Calculated properties

crystal  symmetry  case  functional  remark  result  measured
TiCoNiZn  F-43m  (110) surface, 8.1 Å film  r2SCAN+rVV10  -  surface energy 2.37 J/m²  -
NaBi3O2(PO4)2  P1  -  r2SCAN + SOC  -  valence spin splitting 8 meV; conduction spin splitting 170 meV; conduction spin splitting coefficient α 0.86 eV Å  -
ZrTeS  P-3m1  -  r2SCAN+rVV10  -  bulk modulus 31 GPa  -
Dy3Ga5  Pnma  -  r2SCAN  -  plasma frequency 2.33 eV; rms Fermi velocity 3.08 ×10⁵ m/s; resistivity times mean free path 30.9 ×10⁻¹⁶ Ω m²; lowest plasma frequency 2.10 eV; highest plasma frequency 2.60 eV; resistivity times mean free path along best axis 25.5 ×10⁻¹⁶ Ω m²  -
KEuSiSe4  P21/m  -  r2SCAN+rVV10  -  volume 27.6 Å³ per atom  -
Ba2EuV2O8  R-3m  -  r2SCAN shifted to the HSE06 gap  -  calculated onset above band gap 0.00 eV; onset of direct absorption at 10 per μm 2.07 eV; direct absorption at 589 nm 12 per μm; efficiency of an ideal solar cell 0.5 μm thick by direct absorption 18.3 %  -
MgSn4Te5  R-3m  T = 300 K  r2SCAN+rVV10  These force constants put the top of the spectrum at 202 cm⁻¹, where frozen waves give 222, so the fit is doubtful  median free path (heat carriers) 4.1 nm; median speed (heat carriers) 1.4 km/s; median lifetime (heat carriers) 3.1 ps  -
TiAgB  R3m  -  r2SCAN  -  unscreened plasma energy of free electrons 2.02 eV; least unscreened plasma energy over polarisations 1.29 eV; lowest plasmon 10.19 eV; plasmonic quality −ε1/ε2 at 633 nm 0.57; sunlight absorbed by an opaque piece 39 %; daylight through a 10 nm film 35 %  -
barium zincate (BaZnO2)  P3121  -1% [1-100] uniaxial strain  PBEsol  -  volume 16.4 Å³ per atom  unstrained BaZnO2 (P3121): volume 16.84 Å³/atom (diffraction)
MoRh4Pt4  P1  -  r2SCAN  -  mean interband ε2 from 800 to 2500 nm 108  -
Mg5Rh6P  Immm  -  r2SCAN  -  plasma frequency 4.46 eV; rms Fermi velocity 5.97 ×10⁵ m/s; resistivity times mean free path 15.4 ×10⁻¹⁶ Ω m²; lowest plasma frequency 3.88 eV; highest plasma frequency 4.77 eV; resistivity times mean free path along best axis 13.2 ×10⁻¹⁶ Ω m²  -
RbSeO2F  P21/m  under biaxial strain of +1.6% in the (001) plane  HSE06  -  volume 21.8 Å³ per atom  -